DFT results

When CaLa3Au2 (space group Pmc21) is calculated with r²SCAN, the resistivity–mean free path product along the worst axis is 31.0 ×10⁻¹⁶ Ω m².
When Mg on C's site next to S on C's site in C (space group Fd-3m) is calculated with HSE, the double donor level (+2/+1) above Ev is 0.32 eV, the double donor level (+2/+1) below Ec is 4.99 eV, the donor level (+1/0) above Ev is 1.05 eV, the donor level (+1/0) below Ec is 4.26 eV, the transition level (0/-2) above Ev is 5.24 eV and the transition level (0/-2) below Ec is 0.06 eV.
When intermetallic Sr2Cu9Al (space group Cmmm, #65) is calculated with r²SCAN, the per-atom electron population of the occupied Cu(3d) states is 9.8, the EF-referenced center of mass of the occupied Cu 3d partial DOS is -3.09 eV, the per-atom electron population of the occupied Al(3p) states is 2.9 and the EF-referenced center of mass of the occupied Al 3p partial DOS is -3.01 eV.
When α-YAl3 is calculated with r²SCAN, the E_form is -0.47 eV per atom. When it is measured, the formation enthalpy is -185.6 kJ/mol (Calvet calorimetry).
We ran r2SCAN+rVV10 with HSE06 band edges on a WTeSe/PtSSe van der Waals heterostructure (remark: this method failed a lab check: barrier for holes) and found that its hole barrier from the bottom layer into the top layer is -0.610 eV.
When the (100) face of zirconium platinum germanide (Zr2PtGe2) (space group P4/mbm, #127) (13.1 Å slab) is calculated with HSE (remark: doubtful: it includes the strain energy of another functional's geometry), the surface energy γ is 1.74 J/m2.
We ran r2SCAN+rVV10 on C14H16CuN2O6 (space group P21/c) and found that its principal component of the electric field gradient at the nitrogen site is -5.98 ×10²¹ V/m², its electric field gradient asymmetry η at the nitrogen nucleus is 0.18, its magnitude of e²qQ/h at the N site is 2.95 MHz, its maximum nitrogen nuclear quadrupole resonance (NQR) frequency is 2.35 MHz, its principal component of the electric field gradient at the copper site is -15.2 ×10²¹ V/m² and its electric field gradient asymmetry η at the copper nucleus is 0.09.
We ran r²SCAN on Sr2LaZn6 (space group P6/mmm) (remark: metallic, and in good metals electrons carry most of the heat) and found that its K/G is 2.73, its longitudinal wave velocity is 3.55 km s⁻¹, its transverse acoustic velocity is 1.76 km s⁻¹, its average sound velocity is 1.98 km s⁻¹, its ΘD is 203 K and its κL,min is 0.47 W/m-K.
We ran r²SCAN on an Y-for-Sn substitution in cubic BaSnO3 (1 out of 8) (remark: doubtful) and found that its total spin moment ms of the cell is 0.327 μB and its largest on-site spin moment is 0.029 μB.
We ran r2SCAN+rVV10 on PbVO3Cl (space group Pnma, #62) and found that its in-plane electron mass is 2.6 m_0, its n-type DOS effective mass is 7.3 m_0, its electron effective density of states (Nc) at 300 K is 5e+20 cm⁻³, its CB1–CB2 separation is 0.00 eV, its mh* is 2.9 m_0 and its hole mass mh along the layers is 2.8 m_0.
We ran r²SCAN on intermetallic Rh2FeAl (space group P4/mmm, #123) and found that its resistivity–mean free path product along the worst axis is 29.2 ×10⁻¹⁶ Ω m² and its charge-current spin polarization Pj is 44 %.
When ruthenium iron zinc carbide (RuFe2ZnC) (space group P4/mmm, #123) ([001] axis strained by +3.6%, remaining dimensions unchanged) is calculated with GGA-PBEsol, the DOS within ~0.2 eV of EF is 0.675 states/eV per atom, the spin polarization ratio near the Fermi energy is -53.87 %, the largest on-site spin moment is 1.913 μB, the magnetocrystalline anisotropy energy E_MCA (positive favors an easy axis) is 0.299 meV atom⁻¹, the MAE per unit volume (positive for easy-axis anisotropy) is 4.110 MJ/m³ and the orbital magnetic moment of the most magnetic element is 0.062 μB.
We ran r²SCAN on intermetallic Sc3Pd2PtIn3 (space group P-62m, #189) and found that its principal component of the electric field gradient at the scandium site is 0.64 ×10²¹ V/m², its electric field gradient asymmetry η at the scandium nucleus is 0.37, its magnitude of e²qQ/h at the Sc site is 3.41 MHz, its maximum scandium nuclear quadrupole resonance (NQR) frequency is 0.721 MHz, its principal component of the electric field gradient at the palladium site is 14.9 ×10²¹ V/m² and its electric field gradient asymmetry η at the palladium nucleus is 0.00.
When LaMnAuGe2 (space group I-4m2) is calculated with r²SCAN, the magnitude of e²qQ/h at the Mn site is 16.8 MHz, the maximum manganese nuclear quadrupole resonance (NQR) frequency is 5.04 MHz, the principal component of the electric field gradient at the germanium site is -9.63 ×10²¹ V/m², the electric field gradient asymmetry η at the germanium nucleus is 0.77, the magnitude of e²qQ/h at the Ge site is 45.6 MHz and the maximum germanium nuclear quadrupole resonance (NQR) frequency is 7.23 MHz.
When Ta4SiB (space group P4/mcc, #124) is calculated with r²SCAN, the theoretical bandgap energy is 0.00 eV.
We ran LDA on Al2Ga2TeSSe4 (space group Pm, #6) and found that its E_form is -0.69 eV per atom.